r2SCAN+D3(BJ) gives a sheet of ScTaS6 [Pm] (1 layer) a cleaving energy of 0.5 J/m2. Experimentally, unstrained PtGa2 (Fm-3m) has a resistivity of 19.05 μΩ cm (single crystal, 293 K, four-probe). r2SCAN predicts that fluorite-type PtGa2 [Fm-3m] (+2% biaxial strain in the (110) plane) has an electrical resistivity at 300 K of 11 uOhm cm. r2SCAN gives the (10-11) surface of TiO2 [P6222] (7.8 Å film) a nearest-neighbor distance averaged over all atoms of 1.812 Å, a distance between the top and bottom atomic planes of the slab of 5.220 Å and a minimum interatomic distance of 1.799 Å. r2SCAN gives TaZn₃ [Pm-3m] (no spin) a density of 10.66 g cm⁻³, an atomization energy per atom of 3.20 eV/atom and a density of states at the Fermi level of 0.29 per eV per atom. r2SCAN gives HfNiGe [F-43m] a direction-averaged hole mass mh (harmonic mean) of 0.481 m_e, a polycrystalline shear modulus in the Voigt-Reuss-Hill approximation of 93.23 GPa, an E_VRH of 234.0 GPa, a single-crystal elastic constant C11 of 277.6 GPa and a single-crystal elastic constant C12 of 99.97 GPa. r2SCAN predicts that Sr3Co2O5Cl2 [I4/mmm] has a density of 4.82 g cm⁻³ and an atomization energy per atom of 4.92 eV/atom. r2SCAN+rVV10 predicts that NaZnCrO₄(OH) [P2₁2₁2₁] has a ΔEf of -1.8 eV/atom. r2SCAN+U predicts that BaLaCoO₄ [I4mm] (remark: the magnetic order is undecided) has a net magnetization of 0.3 μB/atom. HSE06 gives Bi₂Be₂O₅ [C2] a calculated minimum direct band gap of 2.44 eV. As measured, unstrained SiC (F-43m) has a volume of 10.35 Å³/atom (diffraction). r2SCAN predicts that 3C-SiC [F-43m] (+4.5% uniaxial strain along [111]) has a cell volume per atom of 11 Å3/atom. r2SCAN+rVV10 gives Ta2NbCl7 [C2/m] a cell volume per atom of 22 Å3/atom. r2SCAN, for the best-conducting or the mean polarisation predicts that LiMgAgIn [F-43m] has a lowest plasmon energy for the electric field along the most conductive direction or averaged over directions of 1.72 eV. Boltzmann equation in PET-OMat (on a structure that the potential relaxed and DFT didn't) predicts that dolomite-type BaTi(BO₃)₂ [R-3] (temperature: 300) has a min. principal κL (300 K, BTE, MLIP) of 1.50 W m⁻¹ K⁻¹, an average lattice thermal conductivity without isotope scattering at 300 K from the Boltzmann transport equation with a machine-learned interatomic potential of 2.40 W m⁻¹ K⁻¹ and a mean relative phonon linewidth at 300 K (BTE, machine-learning potential) of 4.6 %. PBEsol gives Zn2STe [R3m] (+2.25% biaxial strain in the (0001) plane) a bulk modulus B of 53 GPa. PET-OMat-S (machine-learned potential) gives alpha-LaC₂ (at 4 GPa) a lowest zone-center optical phonon frequency (negative if imaginary) of 285.0 1/cm. r2SCAN with independent particles and HSE06's gap predicts that Sb₄O₅ [Imm2] has a high-frequency dielectric constant ε∞ in the independent-particle approximation of 4.67, an Abbe number (νd) of 10.7, a spread in the absorption edge across light polarizations of 0.07 eV, a maximum theoretical power conversion efficiency (PCE) of a solar absorber layer 500 nm thick of 2.8 % and an α(589 nm) of 0.00 per μm. HSE06 gives Cs₂PtP₂ [Cmcm] a calculated electronic band gap of 1.7 eV. DD-r2SCANH with spin-orbit coupling predicts that BeSb₂ [C222₁] has a calculated electronic band gap of 0.9 eV. PBEsol gives LiAgGe [P6₃/mmc] a cell volume per atom of 16 Å3/atom. PBE predicts that Y₂CdO₄ [Fd-3m] has a density of 5.33 g cm⁻³, a ΔE vs. competing phases of 56 meV per atom and an atomization energy per atom of 5.87 eV/atom. Measurements on LaH2 (Fm-3m) find a plasma energy of 3.88 eV (film, ellipsometry). r2SCAN gives fluorite-type LaH₂ [Fm-3m] (-1.5% biaxial strain in the (001) plane) a DOS within ~0.2 eV of EF of 0.301 states/eV per atom, a mean Fermi velocity ⟨vF⟩ of 5.376 10⁵ m/s, a direction-averaged Drude plasma frequency of 4.009 eV, a free-carrier plasma energy in the ab plane of 4.066 eV, a Drude ħω_p (c-axis component) of 3.892 eV and a direction-averaged resistivity scaling figure of merit (ρ0λ) of 17.14 10⁻¹⁶ Ω m². r2SCAN+U+rVV10 gives CsW₂Cl₇ [I4/mmm] a density of 5.01 g cm⁻³ and a ΔE vs. competing phases of 225 meV per atom. BEEF-vdW against the same mixture gives MoPt₃ [Pmmn] (compare: mixture) an E(compound) − E(competing-phase mixture) in BEEF-vdW of 20 meV per atom. r2SCAN predicts that ZrNiC₂ [P4/nmm] has a density of 7.03 g cm⁻³, an atomization energy per atom of 6.74 eV/atom and a density of states at the Fermi level of 0.28 per eV per atom. r2SCAN gives Re₈RuAl₂Si₃ [P4mm] a ΔEf of -0.3 eV/atom. r2SCAN gives GaAl₂As₂Sb [I-4m2] a direction-averaged hole mass mh (harmonic mean) of 0.193 m_e. r2SCAN+rVV10 gives YCuSe2 [P3m1] a calculated minimum direct band gap of 1.79 eV. r2SCAN predicts that FeB-type HfSi [Pnma] has a calculated electronic band gap of 0.0 eV. PET-OMAD-S (machine-learned potential) gives Zr₂TaC₃ [I4/mmm] a cell volume per atom of 12 Å3/atom. r2SCAN+U+rVV10 gives VO [P6₃/mmc] a calculated minimum direct band gap of 2.56 eV. r2SCAN+rVV10 predicts that Na₂Si₂Se₅ [Cmcm] has a calculated electronic band gap of 3.0 eV. r2SCAN+rVV10 predicts that KBa₂NPo [Cmcm] has a highest Γ-point phonon frequency without LO–TO splitting of 470 1/cm, a position of the strongest Raman peak of 170 1/cm, a Raman scattering efficiency of the strongest peak above 50 cm⁻¹ of 2323.3 10⁻⁹ per cm and steradian, a differential Raman cross-section per unit volume summed over all non-LO lines above 50 cm⁻¹ of 4134.6 10⁻⁹ per cm and steradian and an area fraction of the strongest peak in the Raman spectrum of 56 %.